First-principles data

RuO2 (space group Pa-3)
functional: DFT (r2SCAN)
modulus of rigidity (G): 159 GPa
elastic modulus: 398 GPa
Poisson's ratio σ: 0.25
calculated density: 7.76 g/cm3
K: 267 GPa
universal anisotropic index: 0.07
experiment: bulk modulus = 399 GPa (cubic Pa-3); RuO2 (rutile, P42/mnm): density = 6.97 g/cm³

SrPtSn (space group Pnma)
functional: G₀W₀@r2SCAN
G0W0 quasiparticle lifetime of electrons 2 eV above the Fermi level: 9.2 fs
single-shot GW inelastic MFP of excited electrons at 2 eV: 3.0 nm
single-shot GW inelastic MFP of excited electrons at 5 eV: 0.8 nm
hot-hole lifetime at 2 eV (G0W0): 5.2 fs
inelastic mean free path (IMFP) of 2 eV holes from G₀W₀: 1.7 nm

BiCrO3 (space group Pnma)
functional: r2SCAN+U
largest local spin moment inside an integration sphere: 2.41 μ_B
avg. spin splitting (VBM − 1 eV to VBM): 0.038 eV
average spin splitting within 1 eV above the conduction band minimum: 0.023 eV
ΔE (lowest non-altermagnetic order minus lowest altermagnetic order): 3.5 meV per magnetic atom
experiment: BiCrO3 (monoclinic distorted perovskite, C2/c): ordered moment = 2.55 μB (powder, for Cr, neutron diffraction)

Lu2MoO6 (space group I-42m)
functional: DFT (r2SCAN)
NLO coefficient d_powder: 1.50 pm/V
maximum SHG coefficient d for parallel pump and harmonic polarizations: 2.05 pm/V
Miller's ratio: 0.056 pm/V

B6As (space group Pmna)
functional: diffusion Monte Carlo on cohesion (with LDA's fixed nodes)
atomisation energy per atom calculated with diffusion QMC: 5.61 eV per atom

Cs3Ta2OCl10 (space group I4/mmm)
functional: r2SCAN+rVV10
⟨q_Bader⟩(Cs): 0.89 e
⟨q_Bader⟩(Ta): 2.56 e
⟨q_Bader⟩(O): -1.11 e
⟨q_Bader⟩(Cl): -0.67 e

Zr4AuAs (space group P4/mcc)
functional: DFT (r2SCAN)
Vzz(Zr): 4.44 ×10²¹ V/m²
Zr-site field-gradient asymmetry parameter: 0.03
magnitude of e²qQ/h at the Zr site: 18.9 MHz
highest-frequency Zr NQR line: 5.67 MHz
Vzz(As): 17.6 ×10²¹ V/m²
As-site field-gradient asymmetry parameter: 0.00

bcc V
functional: OFR2
V/N: 13.1 A^3/atom
experiment: volume = 13.72 Å³/atom (diffraction)

CaAuGe (space group P-6m2), constrained to the BaAuGe lattice
functional: DFT (r2SCAN)
electronic DOS in a window of about ±0.2 eV centered on the Fermi energy: 0.453 states/eV per atom
⟨vF⟩: 6.761 10⁵ m/s

Cu2NiO2 (space group C2/c), temp. 300 K
functional: r2SCAN+U
phonon frequency at which cumulative κ_lat reaches 50% of the total: 54 cm^-1
phonon frequency at which cumulative κ_lat reaches 90% of the total: 214 cm^-1

PdAsS (space group P213)
functional: r2SCAN+DMFT at 600 K with a fixed double counting, paramagnetic
DMFT bandgap Eg in the PM phase: 0.0 eV
DMFT mass enhancement: 1.06
linear specific-heat coefficient γ (DMFT, per f.u.): 3.6 mJ/(mol K²)
maximum instantaneous local moment along a single axis (DMFT): 0.89 μ_B
largest persistent on-site moment along one axis in the paramagnetic DMFT solution: 0.05 μ_B

Rb2Hg2UBr6 (space group C2/m)
functional: r2SCAN+rVV10
effective mass mn* for electrons 11° away from [101]: 16 m_e

Rb3Tb3ZrS8 (space group R-3m)
functional: r2SCAN+rVV10
remark: 4f levels left out
E_above_hull: 2 meV/atom
calculated density: 4.26 g/cm3

Mn7ZnN2 (space group P4/mmm)
functional: DFT (r2SCAN)
unscreened plasma energy of the conduction electrons: 2.41 eV
smallest principal Drude plasma energy ħω_p: 1.65 eV
lowest plasmon frequency: 13.10 eV
solar absorptance of an opaque sample: 50 %
visible transmittance T_vis at a film thickness of 10 nm: 25 %
hyperbolic spectral bandwidth Δ(ħω): 0.00 eV

GaO (space group F-43m)
functional: SevenNet-l3i5 (machine-learned potential)
heat of formation: -0.97 eV per atom

Al6PAs3Sb2 (space group P3m1)
functional: DFT (r2SCAN)
minimum optical phonon frequency ω_min at the Γ point (imaginary modes negative): 39.63 cm^-1
direction-averaged lattice contribution to the thermal conductivity at 300 K: 35.07 W m-1 K-1
κL perpendicular to c at 300 K: 42.84 W m-1 K-1
orientation-averaged phonon thermal conductivity at 300 K for isotopically pure material: 35.60 W m-1 K-1

YCo3Si7 (space group R-3c)
functional: DFT (r2SCAN)
wavelength of the dip in reflectivity: 420 nm
minimum reflectance of the dip: 49 %

K2MnS2 (space group Ibam)
functional: r2SCAN+rVV10
E_above_hull: 0.0 meV/atom
atomisation energy per atom: 3.64 eV per atom
calculated density: 2.51 g/cm3

Ta2Nb5W5 (space group C2/m)
functional: DFT (r2SCAN)
C11: 311 GPa
C12: 182 GPa
C13: 200 GPa
C22: 360 GPa
C23: 170 GPa
C33: 299 GPa

Tl2Fe3S4 (space group Ibam), (110) surface, ending in Fe over 2 S, Tl and Fe, from the bulk band edges
functional: DFT (r2SCAN)
E_vac − E_CBM: 4.37 eV

Au2ReCl8 (space group P-1)
functional: r2SCAN+rVV10
NN Re–Cl separation: 2.28 Å
NN Au–Cl separation: 2.33 Å

Na3Ca3AlP4 (space group P63mc), neutral vacancy on the calcium sublattice, 44-atom host supercell
functional: DFT (r2SCAN)
mean outward displacement of first-shell atoms from the defect site: 0.148 Å
largest displacement of a host atom: 0.335 Å

(02-21)-oriented BaNi3P7 surface (space group R3m)
functional: DFT (r2SCAN)
γ_surf: 0.31 J m-2

(150)-oriented Ti2NbSi surface (space group P42/n)
functional: DFT (PBEsol)
γ_surf: 2.40 J m-2

SrNiSi (space group Pnma)
functional: DFT (r2SCAN)
ε1 at 633 nm: -1.1
ε2 at 633 nm: 11

RuRh3 (space group Pm-3m), neutral vacancy on the ruthenium sublattice, supercell size: 32 atoms, chemical potential limit: Rh-rich
functional: DFT (PBEsol)
remark: doubtful
energy of formation: 1.43 eV

NaLi2RhH6 (space group P-3m1)
functional: DFT (r2SCAN)
magnitude of e²qQ/h at the H site: 0.071 MHz
highest-frequency H NQR line: 0.059 MHz

Pa2MoO6 (space group I4/mmm)
functional: r2SCAN shifted to the HSE06 gap
ordinary-ray index of refraction at a wavelength of 589 nm: 2.05
refractive index at 589 nm for light polarized along c: 1.27

BiMnIn2S6 (space group P-1)
functional: DFT (r2SCAN)
largest local spin moment inside an integration sphere: 3.70 μ_B

Bi2S6O21 (space group P-1)
functional: DFT (r2SCAN)
modulus of rigidity (G): 17.7 GPa
elastic modulus: 44.8 GPa
Poisson's ratio σ: 0.27
calculated density: 4.01 g/cm3
K: 28.7 GPa
universal anisotropic index: 1.5

Ir4Co4Si3Ge (space group Pm)
functional: DFT (r2SCAN)
net magnetic moment μ: 0.43 μB/atom

Sr2CoTaO6 (space group Fm-3m), Ta on Sr's site
functional: r2SCAN with HSE06 band edges
remark: further charges may be stable
PL FWHM (300 K, hole capture, initial charge +1): 0.46 eV